Computed values

r²SCAN run on Pd2Ag5 (C2/c) finished: formation energy = -0.06 eV per atom
r2SCAN+SOC run on Fe3MnMo2 (No. 194) finished: orbital moments (spins along c, Mo) = -0.005 μB, orbital moments (spins along a, Mo) = -0.004 μB, orbital moments (spins along a, Fe) = 0.047 μB
r2SCAN+rVV10 run on C24H22Na2O12P4 (P-1) finished: hole mass (along [1−10]) = 4.1 m_e, hole mass (at 30° from [110]) = 32 m_e
r2SCAN+SOC run on Zn3BeTe4 (P-43m), holes finished: Seebeck coefficient at 600 K (doping 1e+18 per cm³) = 557 μV/K, Seebeck coefficient at 600 K (doping 1e+19 per cm³) = 360 μV/K, Seebeck coefficient at 600 K (doping 1e+20 per cm³) = 177 μV/K, Seebeck coefficient at 600 K (doping 1e+21 per cm³) = 60 μV/K
HSE06 run on half-Heusler NiSbTb (100) surface (No. 216), outermost layer Ni, subsurface TbSb, from the bulk band edges (remark: 4f levels left out) finished: surface electron affinity = 3.41 eV
r²SCAN run on AuO2Pb (No. 2) finished: density = 10.45 g/cm³, energy above competing phases = 51 meV/atom, cohesive energy = 3.70 eV/atom
r2SCAN+U+rVV10 shifted to the HSE06 gap run on Cl6Na2RbV (No. 146) finished: refractive index at long wavelengths = 1.67, electronic permittivity = 2.79, refractive index at 589 nm = 1.70, birefringence at long wavelengths = 0.001, birefringence at 589 nm = 0.000, Abbe number = 28
r2SCAN+rVV10 run on La4PtTe3 (No. 65) finished: bulk modulus = 58 GPa
r²SCAN run on Li4Be3(PO4)3Br (P-43n) finished: largest Pockels coefficient = 0.42 pm/V, largest n3r = 1.64 pm/V, largest n3r over the permittivity along the field = 0.32 pm/V, refractive index = 1.572
r2SCAN with HSE06 band edges run on LuO4Y (No. 8), N on the O site (NO), at (0.59, 0, 0.78), Wyckoff 2a (remark: further charges may be stable) finished: zero phonon line (electron capture at charge 0) = 3.20 eV, relaxation energy (electron capture at charge 0) = 1.10 eV, mean phonon energy (electron capture at charge 0) = 81 meV, lower bound on the Huang Rhys factor (electron capture at charge 0) = 13.6, classical barrier to nonradiative capture (electron capture at charge 0) = 1.00 eV, emission peak if radiative (electron capture at charge 0) = 2.10 eV
r²SCAN run on BiRhF6 (R-3) finished: strongest infrared line = 457 cm-1, strongest infrared line's intensity = 1337 km/mol, total infrared intensity = 3332 km/mol, highest polar longitudinal frequency = 581 cm-1
r²SCAN run on Ba3HfO9Sc2 (No. 164) finished: Curie temperature = 250 K, mean field temperature = 372 K, Curie Weiss temperature = 372 K, magnon bandwidth = 484 meV
vdW-DF-cx run on EuGe2-type CaSi2 finished: volume = 21.0 Å³ per atom; vs experimental value: volume 22.25 Å³/atom (diffraction)
r2SCAN+U run on Ba4ZrV3O12 (C2) finished: electron mass (along b) = 1.1 m_e, electron mass (at 5° from c) = 5.1 m_e, electron mass (at 5° from the normal to the bc plane) = 50 m_e
HSE06 run on non-crystalline Si0.77Ta0.23O1.12N0.66 (remark: a learned potential made the glass) finished: theoretical gap with tail states = 3.081 eV
r2SCAN+rVV10 run on Cs2LiAsS4 (Fddd) finished: energy above hull = 30 meV/atom, cohesive energy = 3.37 eV/atom, density = 3.27 g/cm³